DFT results

Q: What does GLLB-SC give for Cd4Pb2SeS5 (P3m1) (on the lattice of Cd4Hg2SeS5)?
A: The computed band gap E<sub>g</sub> is 1.8 eV.

Task: estimate the optB86b-vdW result for TlGaCl<sub>4</sub> (I4<sub>1</sub>/a).
Answer: computed band gap E<sub>g</sub> 3.7 eV

Q: What does HSE06@PBE give for KYS2 (R-3m)?
A: The computed band gap E<sub>g</sub> is 3.4 eV.
Measurements on KYS2 (R-3m) find an optical gap of 4.01 eV (at room temperature, from photoluminescence excitation spectra, on an Eu-doped single crystal).

Q: What does r²SCAN give for LaAuGe (P63mc) (-0.75% biaxial strain in the (0001) plane)?
A: The computed band gap E<sub>g</sub> is 0.0 eV.

Task: estimate the HSE result for Ba<sub>3</sub>Sc<sub>2</sub>WO<sub>9</sub> (P-3m1).
Answer: computed band gap E<sub>g</sub> 4.0 eV

Q: What does HSE give for CrVO4-type TlPO<sub>4</sub>?
A: The computed band gap E<sub>g</sub> is 2.5 eV.

Task: estimate the optB88-vdW result for SrZn<sub>5</sub> (P6/mmm) (fixed LaZn<sub>5</sub> cell).
Answer: computed band gap E<sub>g</sub> 0.0 eV

Task: estimate the DD-r²SCANH with spin-orbit coupling result for 2H-WSe<sub>2</sub>.
Answer: computed band gap E<sub>g</sub> 1.4 eV
In the lab, it shows a band gap of 1.3 eV (2H, time-resolved ARPES).

Task: estimate the HSE result for Rb<sub>2</sub>Zn<sub>4</sub>As<sub>3</sub>H (P-3m1).
Answer: computed band gap E<sub>g</sub> 0.7 eV

Q: What does PBE+D3 give for CdHgSe<sub>2</sub> (R3m)?
A: The computed band gap E<sub>g</sub> is 0.0 eV.

Q: What does GGA-PBE give for Mo2AsP (P-6m2) (on the lattice of Ta2AsP)?
A: The computed band gap E<sub>g</sub> is 0.0 eV.

Q: What does DFT-LDA give for ZB InP?
A: The computed band gap E<sub>g</sub> is 0.6 eV.
In the lab, InP (F-43m) shows a band gap of 1.3 eV (p-type).

Task: estimate the GGA-PBE result for Hf<sub>2</sub>CoPt<sub>3</sub>Si<sub>4</sub> (P-4m2) (under biaxial strain of +3% in the (001) plane).
Answer: computed band gap E<sub>g</sub> 0.0 eV

Task: estimate the GGA-PBE result for Ba2La3Ti3O12 (P4/mmm).
Answer: computed band gap E<sub>g</sub> 0.0 eV

Task: estimate the r²SCAN+rVV10 result for Pb<sub>3</sub>(CO<sub>3</sub>)<sub>2</sub>F<sub>2</sub> (C2).
Answer: computed band gap E<sub>g</sub> 4.2 eV

Task: estimate the HSE result for Na2AuBi (Cmcm).
Answer: computed band gap E<sub>g</sub> 0.7 eV